First-principles data

Calculations on HgI2Br8 (space group #12) with r2SCAN+rVV10 yield an energy above hull (E_hull) of 52 meV/atom, a cohesive energy of the solid of 1.54 eV atom⁻¹, a ρ of 4.66 g/cc and a DFT+SOC formation energy of -0.129 eV atom⁻¹.
With r²SCAN, we obtain for InLi2NaCl6 (space group #146) an energy above hull (E_hull) of 10 meV/atom, a cohesive energy of the solid of 3.24 eV atom⁻¹ and a ρ of 2.74 g/cc.
With r²SCAN, we obtain for PbN3Cl (space group #11) an energy above hull (E_hull) of 293 meV/atom, a cohesive energy of the solid of 3.83 eV atom⁻¹, a ρ of 5.51 g/cc and a DFT+SOC formation energy of -0.068 eV atom⁻¹.
Calculations on Pr4K5Si4O16F (space group #82) with r²SCAN (remark: 4f levels left out) yield an energy above hull (E_hull) of 0.0 meV/atom and a ρ of 4.48 g/cc.
With r2SCAN+rVV10, we obtain for CsCoScTe3 (space group Cmcm) an energy above hull (E_hull) of 27 meV/atom, a cohesive energy of the solid of 3.93 eV atom⁻¹, a ρ of 5.24 g/cc and a DFT+SOC formation energy of -1.005 eV atom⁻¹.
Calculations on Co2NaTeO6 (space group #146) with r2SCAN+U yield an energy above hull (E_hull) of 31 meV/atom, a ρ of 5.57 g/cc and a DFT+SOC formation energy of -1.373 eV atom⁻¹.
With r2SCAN+rVV10, we obtain for Cs2HfCl5F (space group I4mm) an energy above hull (E_hull) of 20 meV/atom, a cohesive energy of the solid of 4.37 eV atom⁻¹, a ρ of 4.00 g/cc and a DFT+SOC formation energy of -2.623 eV atom⁻¹.
Calculations on NiAsO3 (space group P1) with r2SCAN+U yield an energy above hull (E_hull) of 55 meV/atom and a ρ of 5.02 g/cc.
With r2SCAN+rVV10, we obtain for RbPdPaS3 (space group Cmcm) an energy above hull (E_hull) of 0.0 meV/atom, a cohesive energy of the solid of 5.15 eV atom⁻¹, a ρ of 5.93 g/cc and a DFT+SOC formation energy of -1.589 eV atom⁻¹.
Calculations on ZrAc2Rb2S6 (space group #12) with r2SCAN+rVV10 yield an energy above hull (E_hull) of 75 meV/atom, a cohesive energy of the solid of 5.11 eV atom⁻¹, a ρ of 4.27 g/cc and a DFT+SOC formation energy of -2.042 eV atom⁻¹.
With r²SCAN, we obtain for InCdCsF6 (space group #74) an energy above hull (E_hull) of 26 meV/atom, a cohesive energy of the solid of 3.82 eV atom⁻¹ and a ρ of 4.53 g/cc.
Calculations on BiEuBa2O6 (space group #2) with r²SCAN yield an energy above hull (E_hull) of 0.0 meV/atom, a cohesive energy of the solid of 5.03 eV atom⁻¹, a ρ of 7.47 g/cc and a DFT+SOC formation energy of -2.436 eV atom⁻¹.
Calculations on Y2CuGe4O12 (space group P-1) with r2SCAN+U yield an energy above hull (E_hull) of 19 meV/atom and a ρ of 4.78 g/cc.
Calculations on SnCrLiCl6 (space group #163) with r2SCAN+U yield an energy above hull (E_hull) of 35 meV/atom, a ρ of 3.06 g/cc and a DFT+SOC formation energy of -1.426 eV atom⁻¹.
Calculations on Sn2Be2As3P (space group #5) with r²SCAN yield an energy above hull (E_hull) of 3 meV/atom, a cohesive energy of the solid of 3.52 eV atom⁻¹, a ρ of 4.91 g/cc and a DFT+SOC formation energy of -0.259 eV atom⁻¹.
With r2SCAN+rVV10, we obtain for CsRbTeSe3 (space group C2/m) an energy above hull (E_hull) of 51 meV/atom, a cohesive energy of the solid of 2.86 eV atom⁻¹, a ρ of 3.97 g/cc and a DFT+SOC formation energy of -0.817 eV atom⁻¹.
Calculations on ZnCa3Ge5O14 (space group #150) with r²SCAN yield an energy above hull (E_hull) of 25 meV/atom, a cohesive energy of the solid of 5.17 eV atom⁻¹ and a ρ of 4.55 g/cc.
Calculations on Zn2Tl3Cl2F5 (space group #139) with r2SCAN+rVV10 yield an energy above hull (E_hull) of 37 meV/atom, a cohesive energy of the solid of 3.47 eV atom⁻¹, a ρ of 7.14 g/cc and a DFT+SOC formation energy of -1.967 eV atom⁻¹.
Measurements on TaNaO3 (orthorhombic perovskite, Pnma) find a formation enthalpy of -1378 kJ/mol (powder, 298 K, oxide melt solution calorimetry with thermochemical cycle). Measurements on TaNaO3 (perovskite type, Pnma) find a density of 7.119 g/cm³ (X-ray cell volume). Calculations on tetragonal TaNaO3 with r²SCAN yield an energy above hull (E_hull) of 8 meV/atom, a cohesive energy of the solid of 6.40 eV atom⁻¹, a ρ of 7.05 g/cc and a DFT+SOC formation energy of -2.888 eV atom⁻¹.
In experiments on IrSbTe (P213), the density is 11.2 g/cm³ (pyrite type, 298 K, ordered, X-ray density). With r²SCAN, we obtain for IrSbTe (space group #198) an energy above hull (E_hull) of 0.0 meV/atom, a cohesive energy of the solid of 4.46 eV atom⁻¹, a ρ of 10.94 g/cc and a DFT+SOC formation energy of -0.459 eV atom⁻¹.
With r²SCAN, we obtain for RbNpF5 (space group C2/c) an energy above hull (E_hull) of 72 meV/atom, a cohesive energy of the solid of 5.06 eV atom⁻¹, a ρ of 4.06 g/cc and a DFT+SOC formation energy of -3.702 eV atom⁻¹.
Calculations on Fe3TiSn2(PO4)6 (space group R3) with r2SCAN+U yield an energy above hull (E_hull) of 79 meV/atom, a ρ of 3.66 g/cc and a DFT+SOC formation energy of -2.281 eV atom⁻¹.
Calculations on AgCuIn2Te2Se2 (space group C2) with r2SCAN+rVV10 yield an energy above hull (E_hull) of 26 meV/atom, a cohesive energy of the solid of 3.28 eV atom⁻¹, a ρ of 5.91 g/cc and a DFT+SOC formation energy of -0.401 eV atom⁻¹.
Calculations on C14H18Cl2N2O2 (space group #2) with r2SCAN+rVV10 yield an energy above hull (E_hull) of 186 meV/atom, a cohesive energy of the solid of 4.67 eV atom⁻¹ and a ρ of 1.48 g/cc.
Calculations on MoRb3F6 (space group #14) with r2SCAN+U yield an energy above hull (E_hull) of 0.0 meV/atom and a ρ of 3.94 g/cc.
Calculations on Co2CaCsCl8 (space group #2) with r2SCAN+U+rVV10 yield an energy above hull (E_hull) of 78 meV/atom and a ρ of 2.92 g/cc.
With r2SCAN+U, we obtain for Pu3NiCs2O12 (space group #2) an energy above hull (E_hull) of 47 meV/atom and a ρ of 6.71 g/cc.
Calculations on Al2ZnTeSe3 (space group #1) with r2SCAN+rVV10 yield an energy above hull (E_hull) of 14 meV/atom, a cohesive energy of the solid of 3.68 eV atom⁻¹, a ρ of 4.51 g/cc and a DFT+SOC formation energy of -0.852 eV atom⁻¹.
Calculations on Bi2RbBr7 (space group #2) with r2SCAN+rVV10 yield an energy above hull (E_hull) of 6 meV/atom, a cohesive energy of the solid of 2.70 eV atom⁻¹, a ρ of 5.05 g/cc and a DFT+SOC formation energy of -0.997 eV atom⁻¹.
With r2SCAN+rVV10, we obtain for Cs3NbCl8 (space group P63mc) an energy above hull (E_hull) of 46 meV/atom, a cohesive energy of the solid of 3.61 eV atom⁻¹ and a ρ of 3.32 g/cc.
Calculations on C10H4Cl2N2S (space group P-1) with r2SCAN+rVV10 yield an energy above hull (E_hull) of 334 meV/atom, a cohesive energy of the solid of 5.27 eV atom⁻¹ and a ρ of 1.81 g/cc.
Calculations on AuRb4OI (space group #63) with r2SCAN+rVV10 yield an energy above hull (E_hull) of 35 meV/atom, a cohesive energy of the solid of 2.67 eV atom⁻¹, a ρ of 4.33 g/cc and a DFT+SOC formation energy of -1.013 eV atom⁻¹.